Within r2SCAN+U, monoclinic NiMgSi2O6 (No. 15) is found to have a maximum sphere-projected spin moment of 1.72 μB.

NbCo8 (I4/mmm) was studied in r²SCAN, where its niobium electric field gradient (V_zz) equals -2.64 ×10²¹ V/m², its electric field gradient asymmetry η at the niobium nucleus equals 0.00, its absolute value of the nuclear quadrupole coupling constant of niobium equals 20.5 MHz and its maximum niobium nuclear quadrupole resonance (NQR) frequency equals 3.41 MHz.

orthorhombic Mn2SrNAs (No. 63) was studied in r²SCAN, where its lowest zone-centre optic mode frequency (negative when imaginary) equals 110.2 cm⁻¹.

tetragonal Al2CuIr2CoZr2 (No. 115) was studied in r²SCAN, where its maximum sphere-projected spin moment equals 1.58 μB.

kesterite ZnAg2GeS4 was studied in r²SCAN, where its specific heat (300 K) equals 0.381 kJ/(kg K).

Within r²SCAN, tetragonal intermetallic SrCaNi8Sn4 (No. 97) is found to have a tin electric field gradient (V_zz) of 11.0 ×10²¹ V/m² and an electric field gradient asymmetry η at the tin nucleus of 0.62.

Within LDA, substitutional Pt on the Ni site in rhombohedral intermetallic Ca2Rh3Ni (No. 166) (sublattice concentration 1/4) is found to have a density of states within about 0.4 eV of the Fermi energy of 0.941 states/eV per atom.

Within r2SCAN+rVV10, monoclinic C5H5CuN6O (No. 14) is found to have an average volume per atom of 10.0 Å3/atom. As measured, C5H5CuN6O (P21/c) has a volume of 10.86 Å³/atom (298 K, diffraction).